DFT results

We ran DFT-r2SCAN on ordered Hf0.5Ti0.5O2 (#13) and found that its cell volume per atom is 10.5 Å3/atom.
When B2 PdCu (Pm-3m) (+2% uniaxial strain along [110]) is calculated with DFT-r2SCAN, the lowest Γ-point phonon frequency excluding acoustic modes (imaginary reported as negative) is 205.1 cm-1.
When AgBr3Ge (#161) is calculated with r²SCAN+rVV10, the calculated energy band gap is 2.22 eV.
When CoGeO6Rh2 (#146) is calculated with r²SCAN+U, the D_calc is 7.05 g/cc.
We ran r²SCAN+rVV10 on the (10-10) face of Cl3CsMg (#194) and found that its surface ionization energy (IE) calculated with a semilocal XC functional is 6.49 eV and its surface EA (semi-local DFT) is 0.34 eV.
When CsKCl2F4 (R-3m) is calculated with DFT-HSE06, the heat of formation is -1.69 eV per atom.
We ran the learned potential PET-MAD, at its own relaxed structure and not DFT's on CsI2La2Zn4 (#139) and found that its equilibrium volume predicted by a machine-learned interatomic potential is 28.63 Å3/atom, its MLIP formation energy (MLIP-relaxed structures) is -0.825 eV per atom and its energy relative to competing phases from a machine-learning potential at its own optimized geometries is 114 meV per atom.
We ran DFT-PBE on Mn2Pd5Ge (P4/mmm) and found that its net magnetization is 0.03 Bohr magnetons per atom.
When Hf2AlNbN4 (I-4m2) is calculated with DFT-r2SCAN, the cell volume per atom is 10.8 Å3/atom.
We ran the Bethe-Salpeter equation (on r²SCAN's bands) on KScS2 (R-3m) and found that its BSE binding energy of the lowest singlet exciton is 0.512 eV, its E(first bright exciton) − E(S_1) is 64 meV, its energy spacing from the lowest singlet exciton (S_1) to the first nondark one is 64 meV, its total oscillator strength f_tot of the first bright exciton is 4.76 per nm³, its first bright exciton's oscillator strength in its most strongly absorbed polarisation is 7.1 per nm³ and its energy of the lowest singlet exciton relative to the lowest triplet is 38.2 meV.
When H4Rh5Ta10 (#136) is calculated with r²SCAN+rVV10, the cell volume per atom is 13.5 Å3/atom.
In the lab, unstrained O3PbTi (P4mm) shows a volume of 12.67 Å³/atom (158 K, diffraction). When macedonite (O3PbTi) ((001) in-plane biaxial strain of +1%) is calculated with DFT-r2SCAN, the cell volume per atom is 12.7 Å3/atom.
We ran PBE+D3(BJ) on a two-dimensional (2D) nanosheet of Bi4Sb2Te9 (#8) (2-layer slab) and found that its energy of cleavage is 0.45 J/m².
When wurtzite AlAs (#186) is calculated with DFT (LDA), the reciprocal of the direction-averaged inverse hole effective mass is 0.279 mₑ.
When CsMg2P3Zn2 (#123) is calculated with DFT-r2SCAN, the D_calc is 3.62 g/cc, the formation energy with respect to competing phases is 42 meV per atom and the E_coh per atom is 2.75 eV per atom.
When BiCsF4 (#4) is calculated with rev-vdW-DF2, the D_calc is 5.53 g/cc.
When KPrTe4 (#125) is calculated with DFT-PBE (remark: 4f moments left out), the net magnetization is 0.00 Bohr magnetons per atom.
When α-Al2O3 after addition of 1 C, 1 N and 1 H and removal of 1 Al (charge state −1, configuration 385455) is calculated with PBEsol, the energy relative to the starting structure is -7.34 eV.
We ran DFT-PBEsol on AlCo2Ta (#123) and found that its stiffness matrix element C13 is 161.7 GPa, its stiffness matrix element C33 is 326.7 GPa, its stiffness matrix element C44 is 126.6 GPa, its free-carrier plasma energy averaged over all directions is 5.224 eV, its Drude plasma frequency for light polarized in the basal plane is 5.053 eV and its Drude plasma energy ħω_p along the c axis is 5.551 eV.
Experimentally, Ti2O3 (R-3c) has a volume of 10.53 Å³/atom (diffraction). We ran DFT-PBE on Ti2O3 (P-4m2) and found that its cell volume per atom is 9.3 Å3/atom.
We ran DFT-r2SCAN on Ba2MoO6Ta (#194) and found that its D_calc is 7.68 g/cc and its E_coh per atom is 6.44 eV per atom.
When Hf2KTe6 (#38) is calculated with r²SCAN+rVV10, the net magnetization is 0.00 Bohr magnetons per atom.
We ran DFT-r2SCAN on LaNi (#63) and found that its net magnetization is 0.00 Bohr magnetons per atom.
We ran G₀W₀@r²SCAN (with r²SCAN's spin-orbit coupling added) on AsBiO3 (#9) and found that its calculated G0W0+SOC direct band gap is 4.24 eV and its calculated G0W0+SOC direct–fundamental gap difference is 0.05 eV.